DFT results

When Al5Ru2Ti (Pmmm) is calculated with rMS-RPBEl, the V/N is 14.5 Å3/atom.
When B18La2Sr (P4/mmm) is calculated with r²SCAN, the V/N is 10.3 Å3/atom.
When NbGe2 (niobium digermanide) (I4/mmm) (+0.75% equibiaxial strain in (001)) is calculated with HISS, the V/N is 16.1 Å3/atom.
We ran HSE06 on LiInTe2 (lithium indium telluride) (P-3m1) (external pressure of 4 GPa) and found that its V/N is 24.5 Å3/atom.
In experiments on Li2Se4SnZn (Pc), the volume is 24.45 Å³/atom (296 K, diffraction). We ran LAK on wurtz-kesterite Li2Se4SnZn and found that its V/N is 25.9 Å3/atom.
We ran r2SCAN+rVV10 on KCdCl3 (potassium cadmium trichloride) (R-3) and found that its V/N is 28.2 Å3/atom.
When MoO6Zn3 (R3) (-1% equibiaxial strain in (0001)) is calculated with PBEsol, the V/N is 10.6 Å3/atom.
We ran r2SCAN+rVV10 on a random alloy of PbSe0.489S0.511 (Fm-3m) and found that its V/N is 27.6 Å3/atom.
We ran r²SCAN on Ge2MoNi9 (P4/mmm) and found that its V/N is 11.2 Å3/atom.
When Cl6LaU (P-6) is calculated with r2SCAN+U, the V/N is 26.8 Å3/atom.
When Ca5Pt3 (I4/mcm) is calculated with r²SCAN, the V/N is 24.2 Å3/atom.
Measurements on LiFeSi2O6 (C2/c) find a volume of 10.39 Å³/atom (diffraction). We ran r2SCAN+U on LiFeSi2O6 (P43) and found that its V/N is 13.7 Å3/atom.
When C8H11N3O6S (P-1) is calculated with r2SCAN+rVV10, the V/N is 9.5 Å3/atom.
When CsP3Zn4 (P4/mmm) is measured, the volume is 21.56 Å³/atom (200 K, diffraction). We ran PBEsol on CsP3Zn4 (R-3m) and found that its V/N is 20.6 Å3/atom.
We ran r²SCAN on GaHf4N2Sc (P-6m2) (uniaxial strain ε = +2% along [1-100]) and found that its V/N is 16.6 Å3/atom.
We ran MS-B86bl on Br6GeRbSb (P312) (uniaxial strain ε = +2% along [0001]) and found that its V/N is 42.5 Å3/atom.
When In2Se6Ta2Ti (C2/m) is calculated with r2SCAN+rVV10, the V/N is 24.9 Å3/atom.
We ran r²SCAN on Ca5Ni (Pnma) and found that its V/N is 34.7 Å3/atom.
We ran PET-OMat-S+D3(BJ) (machine-learned potential) on Cd4STe5Zn2 (P3m1) and found that its V/N is 30.9 Å3/atom.
We ran PBEsol on IrRh5W2 (Amm2) and found that its V/N is 13.9 Å3/atom.
As measured, unstrained SeO2 (P42/mbc) has a volume of 14.65 Å³/atom (173 K, diffraction). We ran HSE06+D3(BJ) on α-selenium dioxide (-3% equibiaxial strain in (001)) and found that its V/N is 13.6 Å3/atom.
We ran PET-MAD-S 1.6 (machine-learned potential) on SrMgAgAuZn (C2) and found that its V/N is 22.5 Å3/atom.
When O4PtZn2 (Imma) (Imma ordering, 62% unlike pairs) is calculated with SevenNet-0 (machine-learned potential), the V/N is 11.4 Å3/atom.
When Bi4Cd2SiSn (I-4) is calculated with HSE06, the V/N is 35.8 Å3/atom.